Be4GaO4N (Imm2), temperature: 300, grain: 20 | r2SCAN | lattice contribution to the c-axis thermal conductivity at 300 K from Boltzmann transport theory at the r2SCAN level 18.56 W/mK
Zn₂Tl₃F₇ (I4/mmm) | r2SCAN | hole eff. mass (ab plane) 1.4 mₑ
ScCu₂KB₂S₆ (P3̄) | HSE06 | calculated energy band gap 2.8 eV
CrPb₂F₇ (P2₁/c) | r2SCAN+U | formation energy from the elements -2.8 eV per atom
Pb2HgCrO6 (P-1) | r2SCAN+rVV10 | in-plane electron mass 2.6 mₑ | electron DOS effective mass 7.5 mₑ | effective DOS Nc (T = 300 K) 5.2e+20 cm⁻³ | energy separation between the two lowest conduction bands 0.02 eV | hole effective mass 2.8 mₑ | in-plane hole effective mass m*h,∥ 3.5 mₑ
Zn₃CdTe₄ (P4̄3m) | HSE06+SOC | 900 K thermoelectric power (TEP) without doping -573 μV K⁻¹
MgMn(CO3)2 (R-3), at 300 K | r2SCAN+U | wavenumber below which vibrational modes carry 50% of the heat current 106 cm^-1 | wavenumber below which vibrational modes carry 90% of the heat current 244 cm^-1
KOH (Cmc2₁) | r2SCAN shifted to the HSE06 gap | threshold energy for direct absorption of 1 per micrometer 5.91 eV | calculated blueshift of the absorption onset from the bandgap 0.31 eV | threshold energy for direct absorption of 10 per micrometer 6.75 eV | α_dir(589 nm) 0.00 per μm | ideal solar cell efficiency for a 0.5 μm thick absorber with direct absorption only 0.0 %
Ag₂SO₃ (P2₁/c), F_{O} center, site 4e at 0.35 0.22 0.78, in the growth that favours it most | r2SCAN with HSE06 band edges | ΔEf(q = +1) with the Fermi energy at the VBM -0.42 eV | ΔEf(q = 0) with the Fermi energy at the VBM 1.20 eV | ΔEf(q = -1) with the Fermi energy at the VBM 3.19 eV
CClN (I4mm), at 3 GPa | vdW-DF3-opt2 | volume per atom 18 Å³ per atom [experimental value: CClN (Pmmn) at ambient pressure: volume = 21.63 Å³/atom (diffraction)]
Cs3Cu2HgCl9 (P-3m1) | HSE06 | calculated minimum vertical gap between the valence and conduction bands 0.49 eV
AlInP₂ (I4̄2d), temperature: 300, bands: hse06, carriers: electrons, doping: 19 | AMSET without the carriers' screening of phonons (r2SCAN's bands fitted to HSE06's, with spin-orbit coupling) | AMSET-calculated electron mobility μe at 300 K 288 cm2/V·s | electron mobility μe at 300 K along the second-highest-mobility axis (AMSET) 380 cm2/V·s | Fröhlich scattering fraction for electrons in the impurity-free crystal at 300 K 88 % | electron POP scattering rate at 300 K (undoped crystal) 15.1 per ps | electron mobility at n = 10¹⁹ cm⁻³ and 300 K (AMSET) 108 cm2/V·s | σ (AMSET, ne = 10¹⁹ cm⁻³, T = 300 K) 173 S/cm [experimental value: Al0.5In0.5P (alloy, F-43m): electron mobility = 400 cm²/(V s) (1e+17 carriers per cm³, 300 K, n-type, Se-doped)]
VCd₂Cl₆ (R3̄) | r2SCAN+U+rVV10 | energy separation to the next valence band of the same spin 0.01 eV
Al₂ZrSc₃ (P4/mmm) | r2SCAN | optical reflectivity R at 450 nm 55 % | optical reflectivity R at 550 nm 56 % | optical reflectivity R at 633 nm 57 % | optical reflectivity R at 650 nm 57 %
Rh₂MgGe₂O₈ (Imm2), temperature: 300, grain: 20 | Boltzmann equation in PET-OMat, on a structure that the potential relaxed and DFT didn't | relative coherence contribution to the lattice thermal conductivity at 300 K (BTE, machine-learned potential) 1.09 % | four-phonon scattering fraction for heat-carrying phonons at 300 K (BTE, MLIP) 2.3 % | phonon mean free path at which the normalized cumulative κL reaches 0.5 (BTE with an MLFF, T = 300 K) 149.7 nm | phonon thermal conductivity along a at 300 K from the BTE with MLIP force constants 24.56 W/mK | phononic thermal conductivity κph parallel to the crystallographic b axis at 300 K from the BTE with a machine learning potential (MLP) 20.93 W/mK | lattice contribution to the c-axis thermal conductivity at 300 K from Boltzmann transport theory with a machine learning potential (MLP) 23.40 W/mK
Sc3GaO (C2/m) | r2SCAN | optical reflectivity R at 450 nm 46 % | optical reflectivity R at 550 nm 48 % | optical reflectivity R at 633 nm 50 % | optical reflectivity R at 650 nm 50 %